Simulation summary

| Compound | Symmetry | Theory | Result | lab value |
|---|---|---|---|---|
| BaZnTi2N4 | P3_121 | r2SCAN meta-GGA | computed least direct gap 1.73 eV | - |
| half-Heusler ScPdSb | F-43m | HSE06 hybrid DFT | computed least direct gap 1.42 eV; computed band gap with spin-orbit coupling 0.39 eV; computed least direct gap with spin-orbit coupling 1.37 eV | band gap = 0.23 eV |
| Fr2PaTe3 | C2/m | r2SCAN+rVV10 | computed least direct gap 0.93 eV; computed band gap with spin-orbit coupling 0.69 eV | - |
| HfGe(BO3)2 | R-3 | HSE06 hybrid DFT | computed least direct gap 5.05 eV; computed band gap with spin-orbit coupling 4.94 eV; computed least direct gap with spin-orbit coupling 5.03 eV | - |